Simulation summary

VTe2 (space group R3m) by DFT (LDA) -> magnetic moment 0.19 μB/atom
Na2O (space group Pnma) by DFT (PBEsol) -> volume 13.2 Å³ per atom [observed: Na2O (Fm-3m): volume 14.25 Å³/atom (diffraction)]
tetragonal In1 Ni2 Ta1 (space group P4/mmm), on the lattice of AlTaNi2 by mBEEF -> density of states N(E) averaged over approximately E$_{F}$ ± 0.2 eV 0.704 states/eV per atom, mean magnitude of the group velocity on the Fermi surface 4.777 10⁵ m/s
orthorhombic Ge1 La2 N1 (space group Cmcm) by DFT (r2SCAN) -> colour parameter L* 67, a* (CIELAB colour) 1, color parameter b* 1, CIELAB chroma C* 1
tetragonal ordered Zr$_{1.5}$Ti$_{0.5}$Pd (space group P4mm) by DFT (r2SCAN) -> volume 19.0 Å³ per atom
orthorhombic Ru5 Ta6 Ti1 (space group Cmmm) by DFT (r2SCAN) -> distance between the nearest titanium and tantalum atoms 2.71 Å, distance between the nearest tantalum and ruthenium atoms 2.72 Å
wurtzite beryllia, vacant beryllium site by hybrid DFT (HSE06) -> transition level ε(+/0) measured from the VBM 1.19 eV, transition level ε(+/0) measured down from the CBM 8.38 eV, transition level ε(0/-) measured from the VBM 1.77 eV, transition level ε(0/-) measured down from the CBM 7.80 eV, transition level ε(-/2-) measured from the VBM 2.38 eV, transition level ε(-/2-) measured down from the CBM 7.19 eV
tetragonal Li1 Ru1 Zn2 (space group P4/mmm) by hybrid DFT (HSE06) (remark: doubtful) -> mean magnitude of the group velocity on the Fermi surface 6.259 10⁵ m/s
rhombohedral H4 Se1 Y2 (space group R$\bar{3}$m) by DFT (PBEsol) -> theoretical density 5.116 g/cm^3, average nearest-neighbour interatomic distance 2.278 Å, lattice constant a 3.721 Å, c 21.18 Å, average nearest-neighbor distance at the 7-coordinate Y site 2.246 Å
trigonal Ag1 Ca1 Cl6 Mo1 (space group P$\bar{3}$1c) by r²SCAN+U+rVV10 -> V$_{zz}$(Ag) -0.152 ×10²¹ V/m², Ag-site field-gradient asymmetry parameter 0.00, V$_{zz}$(Ca) 0.95 ×10²¹ V/m², Ca-site field-gradient asymmetry parameter 0.00, magnitude of e²qQ/h at the Ca site 0.936 MHz, highest NQR transition frequency for Ca 0.201 MHz
orthorhombic Rh5 V3 (space group Amm2) by DFT (r2SCAN) -> formation energy per atom -0.42 eV atom⁻¹
orthorhombic Pd1 Ru1 Sc1 Zn1 (space group Pmmm) by DFT (r2SCAN) -> mean net atomic charge of Sc from Bader analysis 1.55 e, mean net atomic charge of Ru from Bader analysis -0.87 e, mean net atomic charge of Pd from Bader analysis -0.86 e, mean net atomic charge of Zn from Bader analysis 0.18 e
Cs3BiTe3 (space group P213) by r²SCAN+rVV10 -> compression modulus 9 GPa
WMoSe4 (space group P-6m2), Mo vacancy by r²SCAN+rVV10 with HSE06 band edges -> ZPL (h⁺ capture at q = -2) 0.96 eV, relaxation energy for hole capture in charge state -2 0.07 eV, peak photon energy emitted if hole capture by the -2 charge state is radiative 0.89 eV, emission FWHM at 300 K for hole capture in charge state -2 0.14 eV
cubic gadolinium monobismuthide (GdBi) (space group Fm$\bar{3}$m) by r²SCAN+rVV10 -> shear modulus of elasticity 35.6 GPa, Young modulus 88.8 GPa, Poisson's ratio 0.25, theoretical density 9.52 g/cm^3, hydrostatic bulk modulus 58.4 GPa, elastic anisotropy index Aᵁ 1.4
V2CoNi6 (space group Fmmm) by DFT (r2SCAN) -> volume 10.9 Å³ per atom
Ca4PdAl3 (space group Pmm2) by DFT (r2SCAN) -> colour parameter L* 82, a* (CIELAB colour) 2, color parameter b* 1, CIELAB chroma C* 3
BaSr3N2H2 (space group Cm) by hybrid DFT (HSE06) -> computed direct band gap 2.55 eV, computed band gap with SOC 2.45 eV
monoclinic Cu2 Hf1 Se5 Sr2 (space group C2/m) by DFT (r2SCAN) -> electron-phonon coupling strength calculated with r2SCAN at a hole concentration of 0.1 per atom 0.27, Allen–Dynes log-average phonon frequency (0.1 holes/atom, r2SCAN) 9.2 meV, superconducting critical temperature T$_{c}$ at a hole doping of 0.1 per atom (anisotropic theory, r2SCAN) 0.0 K, superconducting T$_{c}$ at 0.1 holes/atom (r2SCAN) 0.0 K
tetragonal Mn1 Si2 Ti2 (space group P4/mbm) by DFT (r2SCAN) -> ε′(633 nm) 2.7, imaginary part of the dielectric function at 633 nm 18
Mg2LaTaO6 (space group R-3), +3% uniaxial strain along [11-20] by r²SCAN+rVV10 -> computed energy gap 4.57 eV
Sr2CuS3 (space group Immm) by DFT (r2SCAN) -> plasma energy 2.44 eV, RMS Fermi velocity 6.97 ×10⁵ m/s, ρλ 57.5 ×10⁻¹⁶ Ω m², lowest Drude plasma frequency 0.32 eV, max. plasma freq. 4.13 eV, product of resistivity and electron mean free path along the most favourable axis 20.1 ×10⁻¹⁶ Ω m²
tetragonal B4 Eu1 Os4 (space group P4$_{2}$/n) by DFT (r2SCAN) -> magnitude of e²qQ/h at the B site 1.47 MHz, highest NQR transition frequency for B 0.752 MHz
monoclinic Mg1 N6 Ti5 (space group C2/m), molybdenum-on-titanium substitution (site 3 of 3), 1 in 15 by DFT (r2SCAN) -> ΔE$_{sub}$ 3.01 eV
β-indium(II) selenide by r²SCAN+rVV10 -> magnetic moment 0.00 μB/atom
tetragonal O5 P1 V2 (space group I4$_{1}$/amd) by r²SCAN+U -> average Bader volume of V 9.0 Å^3, average Bader volume of P 2.7 Å^3, average Bader volume of O 13.9 Å^3
hexagonal Ga1 Hf4 N2 Zn1 (space group P$\bar{6}$m2) by BEEF-vdW -> density of states N(E) averaged over approximately E$_{F}$ ± 0.2 eV 0.311 states/eV per atom
triclinic Fe2 Ge1 O5 (space group P$\bar{1}$) by r²SCAN+U shifted to the HSE06 gap -> long-wavelength refractive index 2.07, optical dielectric constant 4.29, n(589 nm) 2.15, long-wavelength birefringence 0.083, birefringence at a wavelength of 589 nm 0.098, Abbe no. 17
monoclinic As3 Ge1 In1 Zn1 (space group Cm), (100)-oriented surface, Zn termination above As by r²SCAN+rVV10 -> electron work function 5.36 eV
tetragonal Ge4 La2 Mg1 Pd3 (space group P$\bar{4}$m2) by DFT (r2SCAN) -> width of the photon-energy range with hyperbolic dispersion 0.00 eV, ⟨ε$_{2}$^inter⟩ (800–2500 nm) 25
Pb7S3Se3Te (space group R3m), +2% biaxial strain in the (0001) plane, other dimensions held by DFT (r2SCAN) -> average nearest-neighbour interatomic distance 3.090 Å, minimum first-shell distance around Te 3.259 Å, longest Te bond length in the first coordination shell 3.259 Å
TlIn4I5 (space group R-3m) by PET-OMat-S (machine-learned potential) -> volume 44.0 Å³ per atom